{"formula": "Cl₂Eu₂O₃Si", "sg": "I4/m, #87", "xc": "r²SCAN", "constant-volume heat capacity at 50 K [J/(mol K)]": 51.2, "constant-volume heat capacity at 100 K [J/(mol K)]": 97.6, "constant-volume heat capacity at 200 K [J/(mol K)]": 140.0, "constant-volume heat capacity at 298 K [J/(mol K)]": 160.0, "constant-volume heat capacity at 600 K [J/(mol K)]": 184.8, "constant-volume heat capacity at 1000 K [J/(mol K)]": 193.6}
{"formula": "Si₃Zr₅", "sg": "I4/mcm, #140", "xc": "r²SCAN", "convex hull distance ΔE_hull [meV per atom]": 68, "energy of cohesion [eV per atom]": 6.13, "density of states at the Fermi level [per eV per atom]": 0.49, "Sommerfeld constant without mass enhancement [mJ/(mol K²)]": 9.28, "density ρ [g/cc]": 5.91, "lab value": "Si3Zr5 (P63/mcm): Sommerfeld coefficient 23.36 mJ/(mol K²) (low-temperature specific heat), density 5.99 g/cm³"}
{"formula": "CoNiAgIr", "sg": "Pmm2", "xc": "PBEsol+DMFT", "coefficient of the T-linear term in the electronic heat capacity [mJ/(mol K²)]": 62.16}
{"formula": "ilmenite-type sodium manganese trichloride (NaMnCl3)", "xc": "r2SCAN+U", "S_vib at 50 K [J/(mol K)]": 20.0, "S_vib at 100 K [J/(mol K)]": 63.0, "S_vib at 200 K [J/(mol K)]": 132.0, "S_vib at 298 K [J/(mol K)]": 178.0, "S_vib at 600 K [J/(mol K)]": 263.0, "S_vib at 1000 K [J/(mol K)]": 326.0}
{"formula": "Al₂CuIr₂MnTi₂", "sg": "P4̄m2, #115", "xc": "r²SCAN", "convex hull distance ΔE_hull [meV per atom]": 0.0, "energy of cohesion [eV per atom]": 5.50, "density of states at the Fermi level [per eV per atom]": 0.28, "Sommerfeld constant without mass enhancement [mJ/(mol K²)]": 5.36, "density ρ [g/cc]": 9.98, "formation energy per atom including spin-orbit coupling [eV per atom]": -0.756}
{"formula": "Co₂La₂Mg₃", "sg": "C2/m, #12", "xc": "r²SCAN", "convex hull distance ΔE_hull [meV per atom]": 109, "energy of cohesion [eV per atom]": 3.21, "density of states at the Fermi level [per eV per atom]": 0.53, "Sommerfeld constant without mass enhancement [mJ/(mol K²)]": 8.75, "density ρ [g/cc]": 4.73}
{"formula": "Hf2GaN", "sg": "R3m", "xc": "r²SCAN", "convex hull distance ΔE_hull [meV per atom]": 67, "energy of cohesion [eV per atom]": 6.28, "density of states at the Fermi level [per eV per atom]": 0.31, "Sommerfeld constant without mass enhancement [mJ/(mol K²)]": 2.92, "density ρ [g/cc]": 11.86, "formation energy per atom including spin-orbit coupling [eV per atom]": -1.194}
{"formula": "Rh2NiAl", "sg": "Fm-3m", "xc": "PBEsol+DMFT", "coefficient of the T-linear term in the electronic heat capacity [mJ/(mol K²)]": 27.212}
{"formula": "La5In4Ga", "sg": "P4/mmm", "xc": "r²SCAN", "convex hull distance ΔE_hull [meV per atom]": 32, "energy of cohesion [eV per atom]": 3.84, "density of states at the Fermi level [per eV per atom]": 0.44, "Sommerfeld constant without mass enhancement [mJ/(mol K²)]": 10.4, "density ρ [g/cc]": 6.75}
{"formula": "BaPtRhSn₂", "sg": "P4/nmm, #129", "xc": "r²SCAN", "convex hull distance ΔE_hull [meV per atom]": 0.0, "energy of cohesion [eV per atom]": 4.71, "density of states at the Fermi level [per eV per atom]": 0.62, "Sommerfeld constant without mass enhancement [mJ/(mol K²)]": 7.25, "density ρ [g/cc]": 9.41, "formation energy per atom including spin-orbit coupling [eV per atom]": -0.763}
{"formula": "LaNNiP", "sg": "P4/nmm, #129", "xc": "r²SCAN", "convex hull distance ΔE_hull [meV per atom]": 0.0, "energy of cohesion [eV per atom]": 5.49, "density of states at the Fermi level [per eV per atom]": 0.34, "Sommerfeld constant without mass enhancement [mJ/(mol K²)]": 3.24, "density ρ [g/cc]": 6.86}
{"formula": "Eu₃O₁₀Re₂", "sg": "C2/m, #12", "xc": "r²SCAN", "convex hull distance ΔE_hull [meV per atom]": 32, "energy of cohesion [eV per atom]": 5.88, "density of states at the Fermi level [per eV per atom]": 0.84, "Sommerfeld constant without mass enhancement [mJ/(mol K²)]": 29.7, "density ρ [g/cc]": 8.52, "formation energy per atom including spin-orbit coupling [eV per atom]": -2.549}
{"formula": "Co₅W", "sg": "P6̄2m, #189", "case": "lattice parameters set to CuCo₅ values", "xc": "PBEsol+DMFT", "coefficient of the T-linear term in the electronic heat capacity [mJ/(mol K²)]": 35.424}
{"formula": "amorphous Al65Ca19B16 oxynitride with 38% N", "xc": "r2SCAN+rVV10", "remark": "a learned potential made the glass", "vibrational contribution to the entropy at 300 K [k_B per atom]": 1.67, "vibrational zero-point energy [meV per atom]": 93.8}
{"formula": "CsAlO2", "sg": "Fd-3m", "xc": "r²SCAN", "S_vib at 50 K [J/(mol K)]": 16.4, "S_vib at 100 K [J/(mol K)]": 39.2, "S_vib at 200 K [J/(mol K)]": 76.0, "S_vib at 298 K [J/(mol K)]": 104.0, "S_vib at 600 K [J/(mol K)]": 163.2, "S_vib at 1000 K [J/(mol K)]": 211.6}
{"formula": "LaNiO₃", "sg": "Imma, #74", "case": "-3% (001) biaxial strain", "xc": "PBEsol+DMFT", "coefficient of the T-linear term in the electronic heat capacity [mJ/(mol K²)]": 8.250, "lab value": "LaNiO3 (R-3c): Sommerfeld coefficient 11.7 mJ/(mol K²) (on a single crystal)"}
{"formula": "GePtSc", "sg": "P6̄2m, #189", "xc": "r²SCAN", "convex hull distance ΔE_hull [meV per atom]": 48, "energy of cohesion [eV per atom]": 5.63, "density of states at the Fermi level [per eV per atom]": 0.27, "Sommerfeld constant without mass enhancement [mJ/(mol K²)]": 1.92, "density ρ [g/cc]": 9.99, "formation energy per atom including spin-orbit coupling [eV per atom]": -1.094}
{"formula": "BiInO₆Te", "sg": "P3̄1c, #163", "xc": "r²SCAN", "S_vib at 50 K [J/(mol K)]": 19.8, "S_vib at 100 K [J/(mol K)]": 57.6, "S_vib at 200 K [J/(mol K)]": 131.4, "S_vib at 298 K [J/(mol K)]": 194.4, "S_vib at 600 K [J/(mol K)]": 330.3, "S_vib at 1000 K [J/(mol K)]": 440.1}
{"formula": "Cu₂S₃Si", "sg": "Fdd2, #43", "xc": "r²SCAN", "S_vib at 50 K [J/(mol K)]": 18.0, "S_vib at 100 K [J/(mol K)]": 54.0, "S_vib at 200 K [J/(mol K)]": 118.8, "S_vib at 298 K [J/(mol K)]": 167.4, "S_vib at 600 K [J/(mol K)]": 264.6, "S_vib at 1000 K [J/(mol K)]": 339.0}
{"formula": "Al₂As₄Ca₃", "sg": "C2/c, #15", "xc": "r²SCAN", "constant-volume heat capacity at 50 K [J/(mol K)]": 60.3, "constant-volume heat capacity at 100 K [J/(mol K)]": 133.2, "constant-volume heat capacity at 200 K [J/(mol K)]": 190.8, "constant-volume heat capacity at 298 K [J/(mol K)]": 207.9, "constant-volume heat capacity at 600 K [J/(mol K)]": 220.5, "constant-volume heat capacity at 1000 K [J/(mol K)]": 223.2}
{"formula": "AuSr₅Zn₄", "sg": "P4/mmm, #123", "xc": "r²SCAN", "convex hull distance ΔE_hull [meV per atom]": 51, "energy of cohesion [eV per atom]": 2.11, "density of states at the Fermi level [per eV per atom]": 0.68, "Sommerfeld constant without mass enhancement [mJ/(mol K²)]": 16.0, "density ρ [g/cc]": 5.15, "formation energy per atom including spin-orbit coupling [eV per atom]": -0.279}
{"formula": "Ni₃ScTi₂", "sg": "P4/mmm, #123", "xc": "r²SCAN", "convex hull distance ΔE_hull [meV per atom]": 26, "energy of cohesion [eV per atom]": 4.96, "density of states at the Fermi level [per eV per atom]": 0.65, "Sommerfeld constant without mass enhancement [mJ/(mol K²)]": 9.18, "density ρ [g/cc]": 6.16}
{"formula": "Mn₂NbZr", "sg": "P4/mmm, #123", "xc": "PBEsol+DMFT", "coefficient of the T-linear term in the electronic heat capacity [mJ/(mol K²)]": 13.436}
{"formula": "Co2Al2Ge", "sg": "P-3m1", "xc": "r²SCAN", "convex hull distance ΔE_hull [meV per atom]": 122, "energy of cohesion [eV per atom]": 4.41, "density of states at the Fermi level [per eV per atom]": 0.59, "Sommerfeld constant without mass enhancement [mJ/(mol K²)]": 6.95, "density ρ [g/cc]": 6.14}
{"formula": "AsBaPd", "sg": "P6̄m2, #187", "xc": "GGA-PBEsol", "lowest optical phonon frequency at Γ (imaginary shown as negative) [cm⁻¹]": 83.66, "average linear thermal expansion coefficient at 300 K [ppm/°C]": 11.28, "linear thermal expansion coefficient perpendicular to the c axis at 300 K [ppm/°C]": 7.994, "linear thermal expansivity along c at 300 K [ppm/°C]": 17.84, "thermodynamic Grüneisen parameter γth at 300 K": 1.373, "constant-pressure heat capacity at 300 K [J/(mol K)]": 75.03}
{"formula": "RbFe3(SeO4)2(OH)6", "sg": "R-3m", "xc": "r2SCAN+U", "S_vib at 50 K [J/(mol K)]": 31, "S_vib at 100 K [J/(mol K)]": 112, "S_vib at 200 K [J/(mol K)]": 283, "S_vib at 298 K [J/(mol K)]": 434, "S_vib at 600 K [J/(mol K)]": 770, "S_vib at 1000 K [J/(mol K)]": 1056}
{"formula": "Cu₃Pt", "sg": "P6₃/mmc, #194", "xc": "r²SCAN", "third-law entropy at 298.15 K [J/(mol K)]": 139.48}
{"formula": "AuPd₂Pt", "sg": "R3̄m, #166", "xc": "r²SCAN", "convex hull distance ΔE_hull [meV per atom]": 38, "energy of cohesion [eV per atom]": 4.36, "density of states at the Fermi level [per eV per atom]": 1.12, "Sommerfeld constant without mass enhancement [mJ/(mol K²)]": 10.52, "density ρ [g/cc]": 16.06, "formation energy per atom including spin-orbit coupling [eV per atom]": -0.048}
{"formula": "NbZn13", "sg": "C2/m", "xc": "r²SCAN", "convex hull distance ΔE_hull [meV per atom]": 69, "energy of cohesion [eV per atom]": 1.82, "density of states at the Fermi level [per eV per atom]": 0.16, "Sommerfeld constant without mass enhancement [mJ/(mol K²)]": 5.2, "density ρ [g/cc]": 7.23}
{"formula": "YWN3", "sg": "Cmcm", "xc": "r²SCAN", "constant-volume heat capacity at 50 K [J/(mol K)]": 15.5, "constant-volume heat capacity at 100 K [J/(mol K)]": 40.0, "constant-volume heat capacity at 200 K [J/(mol K)]": 72.5, "constant-volume heat capacity at 298 K [J/(mol K)]": 91.0, "constant-volume heat capacity at 600 K [J/(mol K)]": 113.0, "constant-volume heat capacity at 1000 K [J/(mol K)]": 120.0}
{"formula": "AuPtTi", "sg": "P4/nmm, #129", "xc": "PBEsol+DMFT", "coefficient of the T-linear term in the electronic heat capacity [mJ/(mol K²)]": 3.450}
{"formula": "AuGaSe₂", "sg": "P4₂/m, #84", "xc": "r²SCAN", "third-law entropy at 298.15 K [J/(mol K)]": 167.80}